Computed values

crystal; symmetry; measured; method; result
NaGa₅O₈; #8; -; HSE06; "calculated lowest direct bandgap 4.28 eV; calculated density 5.615 g/cm3"
CdBeSe2; Pmc21; -; GW (G0W0@r²SCAN); "calculated lowest direct bandgap 2.89 eV; Z(VBM) 0.79; Z(CBM) 0.81; calculated band gap with SOC 2.84 eV; calculated E_g^dir (with SOC) 2.84 eV"
MgMoN₂; #194; -; r²SCANh; "calculated lowest direct bandgap 2.35 eV; calculated band gap with SOC 1.28 eV; calculated density 6.44 g/cm3; ΔE vs. competing phases -228 meV per atom"
HgZn3Se4; I-42m; -; HSE06; "calculated lowest direct bandgap 1.62 eV; calculated band gap with SOC 1.48 eV"
MoO₃; #7; MoO3 (orthorhombic alpha-MoO3, Pnma): smallest direct gap = 3.2 eV (nanostructure, diffuse reflectance spectroscopy), band gap = 3.2 eV; HSE06; "calculated lowest direct bandgap 3.61 eV; calculated band gap with SOC 3.48 eV"
FeC6O2N6H8; C2/m; -; HSE06; calculated lowest direct bandgap 3.57 eV
K₂BeSnS₄; #82; -; HSE06; "calculated lowest direct bandgap 3.45 eV; calculated band gap with SOC 3.45 eV; calculated E_g^dir (with SOC) 3.45 eV"
Na₆O(SO₄)₂; #225; -; GW (G0W0@r²SCAN); "calculated lowest direct bandgap 6.45 eV; Z(VBM) 0.77; Z(CBM) 0.88"
CsLiUF8; I-4; -; HSE06; "calculated lowest direct bandgap 4.55 eV; calculated band gap with SOC 4.08 eV; calculated E_g^dir (with SOC) 4.09 eV"
ZnFe4F12; C2/m; -; r²SCAN+U; calculated lowest direct bandgap 1.01 eV
KCuRhF₆; #74; -; r²SCAN+U; calculated lowest direct bandgap 1.67 eV
CdZnSn₂As₄; #82; -; GW (G0W0@HSE06); "calculated lowest direct bandgap 0.57 eV; Z(VBM) 0.75; Z(CBM) 0.76; calculated band gap with SOC 0.48 eV; calculated E_g^dir (with SOC) 0.48 eV"
LaMoBO₆; #14; -; r²SCAN; calculated lowest direct bandgap 4.25 eV
chalcopyrite LiGaTe₂; -; band gap = 2.31 eV (chalcopyrite), band gap = 2.41 eV; HSE06; "calculated lowest direct bandgap 2.64 eV; calculated band gap with SOC 2.24 eV; calculated E_g^dir (with SOC) 2.37 eV"
V8O15; P-1; -; HSE06; calculated lowest direct bandgap 1.03 eV
MnGa₂Br₄Cl₄; #12; -; HSE06; calculated lowest direct bandgap 4.51 eV
Ca10(CO3)(PO4)6; P1; -; HSE06; "calculated lowest direct bandgap 7.08 eV; calculated band gap with SOC 7.06 eV"
NaYbP₂O₇; #14; -; HSE06; calculated lowest direct bandgap 5.01 eV
Li₇AlNb₂O₁₀; #2; -; PBE0; "calculated lowest direct bandgap 6.34 eV; calculated band gap with SOC 6.28 eV; calculated density 3.96 g/cm3; ΔE vs. competing phases 20 meV per atom"
Tl₂PtBrCl₃; #38; -; HSE06; "calculated lowest direct bandgap 3.05 eV; calculated band gap with SOC 2.25 eV; calculated E_g^dir (with SOC) 2.87 eV"
Na₃In₃IrO₈; #166; -; r²SCAN; calculated lowest direct bandgap 0.34 eV
Mn₂GeS₄; #227; -; HSE06; calculated lowest direct bandgap 0.48 eV
CBr₃F; #62; -; HSE06+D3; "calculated lowest direct bandgap 4.81 eV; calculated density 3.44 g/cm3; ΔE vs. competing phases 202 meV per atom"
C₁₃H₁₀Cl₅NO; #2; -; HSE06; "calculated lowest direct bandgap 4.32 eV; calculated band gap with SOC 4.31 eV"